Computed values

When Li<sub>4</sub>Sr<sub>3</sub>Si<sub>2</sub>N<sub>6</sub> (#12) is calculated with r²SCAN, the highest polar longitudinal frequency is 913 cm-1.
When CsSrTiBr6 (P1) is calculated with r2SCAN+U+rVV10 shifted to the HSE06 gap, the computed onset above band gap is 0.18 eV, the onset of direct absorption at 10 per μm is 3.99 eV, the direct absorption at 589 nm is 0.00 per μm and the efficiency of an ideal solar cell 0.5 μm thick by direct absorption is 3.2 %.
When SrAuSn<sub>3</sub> (#65) is calculated with r²SCAN, the energy of formation is -0.4 eV per atom.
We ran r²SCAN on Ca<sub>2</sub>YCu<sub>2</sub>Al<sub>7</sub> (#166) and found that its reflectance (450 nm) is 61 %, its reflectance (550 nm) is 58 %, its reflectance (633 nm) is 58 % and its reflectance (650 nm) is 58 %.
When Ba<sub>2</sub>Ag<sub>7</sub>Ga<sub>2</sub> (#12) is calculated with r²SCAN, the interband ε2 (0.5 eV) is 79, the interband ε2 (0.75 eV) is 67, the interband ε2 (1 eV) is 42, the interband ε2 (1.25 eV) is 30, the interband ε2 (1.5 eV) is 22 and the interband ε2 (2 eV) is 13.
We ran r²SCAN on PtP<sub>2</sub> (#58) and found that its vibrational free energy (50 K) is 56 meV/atom, its vibrational free energy (100 K) is 54 meV/atom, its vibrational free energy (200 K) is 45 meV/atom, its vibrational free energy (298 K) is 27 meV/atom, its vibrational free energy (600 K) is -66 meV/atom and its vibrational free energy (1000 K) is -247 meV/atom.
When conduction electrons in Sr<sub>2</sub>ScNbO<sub>6</sub> (#12) is calculated with r2SCAN+SOC, the Seebeck coefficient at 900 K (doping 1e+18 per cm³) is -764 μV/K, the Seebeck coefficient at 900 K (doping 1e+19 per cm³) is -566 μV/K, the Seebeck coefficient at 900 K (doping 1e+20 per cm³) is -369 μV/K and the Seebeck coefficient at 900 K (doping 1e+21 per cm³) is -184 μV/K.
When TaAu<sub>5</sub> (#65) is calculated with HSE, the lowest optical phonon at the zone centre (negative if imaginary) is 50.88 cm⁻¹.
We ran r²SCAN on YPd<sub>4</sub>Sn<sub>3</sub> (#6) and found that its reflectance (450 nm) is 49 %, its reflectance (550 nm) is 57 %, its reflectance (633 nm) is 62 % and its reflectance (650 nm) is 63 %.
We ran r²SCAN on CaZn<sub>2</sub>O<sub>3</sub> (#71) (same cell size and shape as SrZn<sub>2</sub>O<sub>3</sub>) and found that its computed smallest direct gap is 2.368 eV.
We ran r2SCAN+SOC on LaMnCuSi<sub>2</sub> (#119) and found that its orbital moments (spins along c, Cu) is 0.005 μB and its orbital moments (spins along a, Cu) is 0.003 μB.
We ran r²SCAN on Pd<sub>8</sub>In<sub>2</sub>Se (#123) and found that its plasma energy is 3.0 eV, its root mean square Fermi speed is 0.44 ×10⁶ m/s, its states of both spins at Fermi level is 0.28 per eV per atom, its electron phonon coupling lambda is 0.20, its transport electron phonon coupling is 0.19 and its phonon energy below which half of the transport coupling lies is 12 meV.
When 2H-SnS<sub>2</sub> (#164) is calculated with r2SCAN+rVV10, the nearest neighbours (Sn–S) is 2.57 Å.
When Se vacancy in Bi2GeSe4 (R-3m) (site 6c at 0 0 0.13, in the growth that favours it most) is calculated with r2SCAN+rVV10 with HSE06 band edges (remark: further charges may be stable), the formation energy with Fermi level in mid gap is 0.91 eV.
When the point defect Sr<sub>Ag</sub> in alpha-MgAgSb (lattice site 8e (0.28, 0.28, 0.25), growth environment where the defect forms most readily) is calculated with r2SCAN with HSE06 band edges (remark: further charges may be stable), the formation energy with Fermi level at valence band top (charge +1) is 2.21 eV and the formation energy with Fermi level at valence band top (charge 0) is 2.50 eV.
When KSrB<sub>5</sub>O<sub>9</sub> (#14) is calculated with r2SCAN shifted to the HSE06 gap, the refractive index at 589 nm (along b) is 1.55, the refractive index at 589 nm (at 35° from c) is 1.59 and the refractive index at 589 nm (at 38° from a) is 1.59.
When valence-band holes in Bi<sub>2</sub>Sb<sub>2</sub>Te<sub>3</sub>Se<sub>3</sub> (#160) is calculated with r2SCAN+SOC (remark: The undoped crystal's own electrons and holes change the coefficient by 10 μV/K or more up to 10¹⁹ per cm³ at 300 K, up to 10²⁰ at 600 K and up to 10²⁰ at 900 K, and the second set's often at heavier doping and lower temperature too. Those values hang on the gap, and on giving electrons and holes the same relaxation time. r2SCAN usually makes a gap too narrow. HSE06 gives these bands a gap of 0.06 eV), the Seebeck coefficient at 300 K (doping 1e+19 per cm³) is 274 μV/K and the Seebeck coefficient at 300 K (doping 1e+20 per cm³) is 140 μV/K.
When PdPt<sub>5</sub>Ga<sub>2</sub> (#55) is calculated with r²SCAN, the volume is 15 Å³ per atom.
We ran GGA-PBEsol on LuPO<sub>4</sub> (#125) and found that its static permittivity is 12.
When RbLiSe (#129) (T/K = 300) is calculated with r2SCAN+rVV10, the frequency below which heat is carried (50%) is 48 cm-1 and the frequency below which heat is carried (90%) is 104 cm-1.
When δ′-NbN is calculated with r²SCAN, the shear modulus is 213 GPa, the Young's modulus is 527 GPa, the Poisson ratio is 0.24, the density is 8.33 g/cm³, the hydrostatic bulk modulus is 334 GPa and the universal anisotropy index is 0.04. In the lab, NbN (cubic, Fm-3m) shows a density of 8.36 g/cm³ (theoretical density). In the lab, NbN (hexagonal epsilon-NbN, P63/mmc) shows a shear modulus of 200.5 GPa (ceramic, 300 K, ultrasonic interferometry), a Poisson's ratio of 0.272 (ceramic, 300 K, ultrasonic interferometry) and a bulk modulus of 373.3 GPa (ceramic, 300 K, ultrasonic interferometry). In the lab, NbN (ε, hexagonal, P63/mmc) shows a Young's modulus of 480 GPa.
We ran HSE on C<sub>6</sub>H<sub>8</sub>ClCuN<sub>2</sub>(100) (#15) (H<sub>2</sub>Cl-terminated, with 2 C beneath, from the bulk band edges) and found that its surface ionization energy is 6.2 eV.
We ran r²SCAN on B1 Pt3 Sr1 Zn1 (P6/mmm, no. 191) and found that its elastic constant (C11) is 255 GPa, its elastic constant (C12) is 107 GPa, its elastic constant (C13) is 84.7 GPa, its elastic constant (C33) is 296 GPa and its elastic constant (C44) is 49.7 GPa.
When GdNi<sub>4</sub>B (#191) is calculated with r²SCAN, the magnetisation is 1.11 T and the spin polarisation at Fermi level is 8 %. Experimentally, it has a saturation moment per atom of 1.17 μB.
When Ba2GaGeTe5 (Cmc21) is calculated with r2SCAN+rVV10, the states at the Fermi level per eV per atom of its element (Te 5p) is 0.47.
We ran r²SCAN on Nb2MoB2 (P4/mbm) and found that its interband ε2 (3 eV) is 22 and its interband ε2 (5 eV) is 14.
We ran AFQMC on cohesion (against r2SCAN) on CaMg<sub>2</sub>(PO<sub>4</sub>)<sub>2</sub> (#147) and found that its correction by AFQMC to the cohesive energy is -0.06 eV per atom.
We ran HSE on amorphous Si55Y23Sr22 oxynitride with 35% N (remark: a learned potential made the glass) and found that its computed gap with tail states is 4.146 eV.
When the point defect Cl<sub>O</sub> in monoclinic Y<sub>4</sub>Al<sub>2</sub>O<sub>9</sub> (at (0.19, 0.0, 0.61) on a 4e lattice site) is calculated with r2SCAN with HSE06 band edges, the unpaired electrons (charge +1) is 0.00, the unpaired electrons (charge 0) is 1 and the unpaired electrons (charge -1) is 0.00.
When I-42d CdSnAs2(100) on F-43m CdSe(100), fit 3 is calculated with r2SCAN+rVV10 with dielectric-dependent hybrid r2SCAN band edges (remark: not checked against measurements), the valence offset (film less substrate) is 0.84 eV and the conduction offset (film less substrate) is -0.73 eV.
When FePt<sub>2</sub>Ni (#123) ([001] axis strained uniaxially by -0.75%) is calculated with HSEsol, the volume is 13 Å³ per atom.
We ran r2SCAN+rVV10 on In<sub>2</sub>SiS<sub>3</sub>(010) (#2) (In-terminated, with InS<sub>2</sub> beneath, from the bulk band edges) and found that its surface electron affinity is 3.3 eV.